First-principles data

## LaMg3Bi3 (space group R-3), interstitial Bi
r2SCAN+rVV10 with HSE06 band edges results
remark: further charges may be stable
zero phonon line (electron capture at charge +3): 0.57 eV
relaxation energy (electron capture at charge +3): 0.10 eV
emission peak if radiative (electron capture at charge +3): 0.48 eV
emission width at 300 K (electron capture at charge +3): 0.17 eV

## orthorhombic Ga2Se3
AFQMC results
cohesive energy: 3.452 eV/atom
lab value: Ga2Se3 (phase not stated): cohesive energy 3.37 eV per atom (heats of formation)

## Nb2Pd (space group P4/nmm, tetragonal)
PBEsol results
energy of formation: -0.23 eV per atom

## Ag6InSb (space group Pmm2)
r2SCAN results
mean Bader charge (Ag): -0.06 e
mean Bader charge (In): 0.39 e
mean Bader charge (Sb): -0.01 e

## ordered RbCl0.8I0.2(100) surface (space group C2/m, monoclinic), 20.5 Å slab
LAK results
calculated band gap: 3.74 eV

## InAlTeO6 (space group P321, trigonal)
r2SCAN+rVV10 results
bulk modulus: 193 GPa

## L10 MnPt(110) surface
r2SCAN results
work function: 4.48 eV

## Li2AtBr (space group P3m1, trigonal)
r2SCAN+rVV10 results
mean electron mass: 0.34 electron masses

## CGe3Si6 (space group Imm2, orthorhombic)
LDA results
volume: 18.2 Å³ per atom

## C3H5KN2O5 (space group Pnnm, orthorhombic)
r2SCAN+rVV10 results
electrons per atom (filled shells, K 3p): 6.0
band centre from the valence band top (filled shells, K 3p): -11.14 eV
electrons per atom (filled shells, C 2p): 1.8
band centre from the valence band top (filled shells, C 2p): -6.11 eV
electrons per atom (filled shells, O 2p): 4.8
band centre from the valence band top (filled shells, O 2p): -2.96 eV

## Ta2Ni3Si Laves phase
r2SCAN+SOC results
spin magnetisation: 0.43 T

## Pd4CuAl (space group C2/m)
r2SCAN results
elastic constant (C44): 65.0 GPa
elastic constant (C55): 78.6 GPa
elastic constant (C66): 90.4 GPa
elastic constant (C15): -31.7 GPa
elastic constant (C25): 10.1 GPa
elastic constant (C35): 23.6 GPa

## Ag2GaAlSe4 (space group I-4)
r2SCAN+rVV10 and r2SCAN results
electron Frohlich coupling: 0.322
electron polaron binding: 9.2 meV
electron polaron mass: 0.14 m_e
hole Frohlich coupling: 0.661
hole polaron binding: 19 meV
mean longitudinal polar phonon: 28 meV

## CuGaOS (space group P2_1/c, monoclinic)
HSE06+SOC results
undoped Seebeck coefficient (best conducting, 900 K): -666 μV/K
undoped Seebeck coefficient (second, 900 K): -395 μV/K
undoped Seebeck coefficient (third, 900 K): -471 μV/K

## Mg3Zr (space group P4/mmm, tetragonal)
r2SCAN results
mean Bader charge (Mg): 0.52 e
mean Bader charge (Zr): -1.56 e

## A15 Mo3Pt(221) surface
r2SCAN results
work function: 4.35 eV

## Ag2MnSiSe4 (space group I-4)
PBEsol+DMFT results
largest lasting moment of a d shell in the paramagnet: 4.794 μB
largest instantaneous moment of a d shell: 4.816 μB

## Li2MgI4 (space group Cmmm)
PBEsol results
mean electron mass: 0.42 electron masses

## Rb2SrMnI6 (space group R-3, rhombohedral)
HSE06 results
calculated least direct gap: 4.39 eV
calculated band gap with spin-orbit coupling: 4.17 eV

## C8H7BrO2 (space group P-1, triclinic), at 8 GPa
r2SCAN+D3(BJ) results
volume: 8.0 Å³ per atom
lab value: C8H7BrO2 (P-1) at ambient pressure: volume 10.70 Å³/atom (173 K, diffraction)

## Sm4Ag3Zn (space group P4/mmm, tetragonal)
r2SCAN results
shear modulus: 28 GPa
Young's modulus: 73 GPa

## AgMnCr4S8 (space group F-43m)
r2SCAN results
remark: without LO-TO splitting
top optical phonon: 385 cm⁻¹

## non-crystalline 29.9In2O3–45.5ZnO–24.7SnO2 (mol%)
r2SCAN+rVV10 results
remark: a learned potential made the glass; this method failed its lab check; its conductivities tend to be low
Allen-Feldman thermal conductivity (100 K): 0.453 W/(m K)
Allen-Feldman thermal conductivity (150 K): 0.594 W/(m K)
Allen-Feldman thermal conductivity (200 K): 0.691 W/(m K)
Allen-Feldman thermal conductivity (250 K): 0.757 W/(m K)
Allen-Feldman thermal conductivity (400 K): 0.857 W/(m K)
Allen-Feldman thermal conductivity (500 K): 0.886 W/(m K)

## CoBO3 (space group R-3c, rhombohedral), missing boron atom (v_{B}), chemical potentials set by the host's decomposition products
r2SCAN with HSE06 band edges results
formation energy with Fermi level at valence band top (charge -1): 5.16 eV
formation energy with Fermi level at valence band top (charge -2): 8.02 eV